Calculated properties

Task: estimate the r2SCAN result for HfTaB$_{4}$ (P6/mmm, hexagonal).
Answer: principal EFG component V$_{zz}$ at the Hf site 12.3 ×10²¹ V/m², EFG asymmetry (Hf) 0.00, magnitude of the Hf quadrupole coupling constant 999 MHz, highest-frequency Hf NQR line 214 MHz, principal EFG component V$_{zz}$ at the Ta site 5.03 ×10²¹ V/m² and EFG asymmetry (Ta) 0.00

Q: What does r2SCAN give for a neutral Ru-site vacancy in Y$_{3}$Ru (Pnma, orthorhombic) (in the ruthenium-rich limit)?
A: The formation energy before relaxation is 1.94 eV and the net moment change is 0.0 μ_B.

Q: What does r2SCAN give for HfCu (P4mm)?
A: The average Bader volume per Hf atom is 16.6 Å3 and the average Bader volume per Cu atom is 16.4 Å3.

Q: What does r2SCAN give for ordered RbMg$_{0.5}$Zn$_{1.5}$F$_{6}$ (R$\bar{3}$m, rhombohedral)?
A: The ρλ product along the least favorable axis is 117 ×10⁻¹⁶ Ω m² and the spin polarisation of the current is -100 %.

Q: What does r2SCAN give for ordered Hf$_{0.5}$Zr$_{0.5}$TaSn (I4mm, tetragonal)?
A: The interband imaginary permittivity ε″ at 3 eV is 14 and the interband imaginary permittivity ε″ at 5 eV is 11.

Q: What does r2SCAN shifted to the HSE06 gap give for NaRuP$_{2}$O$_{7}$ (C2, monoclinic)?
A: The n(589 nm) at 19° from the a axis is 1.89, the real part of the refractive index for E ∥ b at 589 nm is 1.94 and the RI at 589 nm (30° from the c axis) is 1.98.

Task: estimate the the learned potential PET-MAD, at its own relaxed structure and not DFT's result for Ba$_{2}$C$_{3}$ (C2/m, monoclinic).
Answer: equilibrium volume predicted by a machine-learned interatomic potential 20.49 Å³ per atom, formation energy from a machine learning potential at its own optimized geometries -0.130 eV/atom and ML-potential decomposition energy (negative if stable, all structures relaxed with the same potential) 40 meV per atom

Q: What does r2SCAN give for MgGaAlO$_{4}$ (P4$_{1}$22, tetragonal)?
A: The Pugh's ratio B/G is 2.02, the longitudinal speed of sound is 8.50 km/s, the v$_{t}$ is 4.65 km/s, the average sound velocity is 5.18 km/s, the T$_{D}$ is 718 K and the κ$_{ph}$,min is 2.1 W/m-K.

Q: What does PET-OMat-S (machine-learned potential) give for CdPt$_{2}$In (Pmm2, orthorhombic)?
A: The frequency of the lowest Γ-point optical mode (negative values denote imaginary frequencies) is 26.02 cm-1.

Task: estimate the r2SCAN result for Sr$_{5}$AgIn$_{4}$ (P4/mmm, tetragonal).
Answer: volume-normalised absorption cross-section of a small spherical particle in water over 400–700 nm 32 μm²/μm³ and volume-normalised absorption cross-section of a small spherical particle in water over 700–1350 nm 6.5 μm²/μm³

Task: estimate the r2SCAN result for ErPaN$_{2}$Se (I4mm, tetragonal).
Answer: splitting of the top two valence bands 0.00 eV

Task: estimate the r2SCAN+U+rVV10 result for Rb$_{2}$NiCl$_{6}$ (Fm$\bar{3}$m, cubic).
Answer: ΔH$_{f}$ -1.34 eV/atom

Task: estimate the r2SCAN+rVV10 with HSE06 band edges result for Al vacancy in Ba2YAlSe5 (P-1) (in the growth that favours it most) (remark: further charges may be stable).
Answer: charge-state +1 formation energy (E$_{F}$ at the VB maximum) 0.88 eV, charge-state 0 formation energy (E$_{F}$ at the VB maximum) 1.82 eV, charge-state -1 formation energy (E$_{F}$ at the VB maximum) 2.75 eV, charge-state -2 formation energy (E$_{F}$ at the VB maximum) 4.25 eV and charge-state -3 formation energy (E$_{F}$ at the VB maximum) 6.12 eV

Q: What does r2SCAN shifted to the HSE06 gap give for SmNiSb (F$\bar{4}$3m, cubic)?
A: The direct-transition absorption coefficient α(589 nm) is 46 per μm and the ideal solar conversion efficiency of a 0.5 micron thick PV cell without phonon-assisted absorption is 5.9 %.

Q: What does r2SCAN give for ordered W$_{0.5}$Mo$_{0.5}$SiC$_{2}$ (P3m1, trigonal)?
A: The DOS within ~0.2 eV of E$_{F}$ is 0.372 states/eV per atom.

Q: What does r2SCAN give for Sc$_{2}$AgZn (Fm$\bar{3}$m, cubic)?
A: The average Bader volume per Sc atom is 12.2 Å3, the average Bader volume per Ag atom is 28.1 Å3 and the average Bader volume per Zn atom is 24.6 Å3.

Q: What does HSE06 give for the complex formed by a Zn substitutional on Ga and a Be interstitial in GaN (remark: shallow levels aren't counted)?
A: The stable charge state for all Fermi levels in the gap is 1 e.

Task: estimate the r2SCAN + SOC result for CaY$_{2}$PtO$_{6}$ (P2$_{1}$/c, monoclinic).
Answer: r2SCAN band gap with spin-orbit coupling 2.58 eV

Task: estimate the r2SCAN result for WMnP (P2$_{1}$/m, monoclinic).
Answer: W 5d orbital occupancy per atom 5.2, occupied W 5d band center relative to the Fermi level -3.55 eV, Mn 3d orbital occupancy per atom 5.9, occupied Mn 3d band center relative to the Fermi level -2.63 eV, P 3p orbital occupancy per atom 3.6 and occupied P 3p band center relative to the Fermi level -6.20 eV

Task: estimate the PBEsol result for La4Ta2O11 (P-1).
Answer: ΔH$_{f}$ -3.40 eV/atom

Task: estimate the r2SCAN result for La$_{2}$MgIr$_{2}$ (C2/c, monoclinic).
Answer: average Bader volume per La atom 22.9 Å3, average Bader volume per Mg atom 8.3 Å3 and average Bader volume per Ir atom 31.5 Å3

Task: estimate the HSE06 + SOC result for orthorhombic PdSe$_{2}$ (Pbca, orthorhombic).
Answer: intrinsic σ/τ along c at 300 K 8.3e-05 ×10¹⁸ per Ω m s, intrinsic σ/τ along c at 600 K 0.051 ×10¹⁸ per Ω m s and intrinsic σ/τ along c at 900 K 0.55 ×10¹⁸ per Ω m s

Q: What does PBEsol give for galena (PbS) (Fm$\bar{3}$m, cubic) (biaxial ε$_{∥}$ = -2%, (111) plane)?
A: The V/N is 25.2 Å³ per atom.
When unstrained PbS (Fm-3m) is measured, the volume is 25.98 Å³/atom (200 K, diffraction).

Q: What does r2SCAN give for Hf3Al5 (Pmmm)?
A: The C$_{11}$ is 198 GPa, the C$_{12}$ is 74.5 GPa, the C$_{13}$ is 79.4 GPa, the C$_{22}$ is 195 GPa, the C$_{23}$ is 58.6 GPa and the C$_{33}$ is 207 GPa.

Q: What does r2SCAN+rVV10 give for LiNpBr$_{4}$ (Imma, orthorhombic)?
A: The magnetization M is 0.00 μB per atom.

Task: estimate the MACE-MPA-0 (machine-learned potential) result for RhPt$_{4}$Ag$_{3}$ (P3m1, trigonal) (remark: without LO-TO splitting).
Answer: highest-frequency Γ mode without LO–TO splitting 161 cm-1

Q: What does r2SCAN give for Zr$_{3}$PdCu$_{2}$Al$_{3}$ (P$\bar{6}$2m, hexagonal)?
A: The interband ε$_{2}$ averaged over 800–2500 nm is 37.

Task: estimate the r2SCAN+rVV10 result for the Ag(110) (Fm$\bar{3}$m)/CsCl(110) (Pm$\bar{3}$m) interface (remark: this method failed a lab check: work of separation).
Answer: work of separation 0.535 J/m2

Q: What does r2SCAN give for Sc$_{2}$Mn$_{2}$Ni$_{3}$Rh (Fmmm, orthorhombic)?
A: The DOS within ~0.4 eV of E$_{F}$ is 0.415 states/eV per atom, the spin polarization near the Fermi level is -29.31 %, the highest phonon frequency at q = 0 for the cell used in the calculation is 288.8 cm-1, the largest atomic spin magnetic moment is 3.966 μ_B and the energy relative to the composition-weighted average of ScMnRh$_{2}$ and ScMnNi$_{2}$ in their P4/mmm forms is -11.99 meV per atom.

Q: What does r2SCAN+rVV10 give for Sr$_{8}$Bi$_{5}$As (I$\bar{4}$, tetragonal)?
A: The DOS(E$_{F}$) is 0.75 per eV per atom.

Q: What does r2SCAN+rVV10 give for MnTaS$_{4}$ (C2/m, monoclinic)?
A: The manganese site moment is 3.53 μ_B and the tantalum site moment is 0.14 μ_B.

Task: estimate the HSE06 result for Sr$_{2}$FeNbO$_{6}$ (I4/m, tetragonal).
Answer: theoretical direct gap E$_{g}$^dir 3.59 eV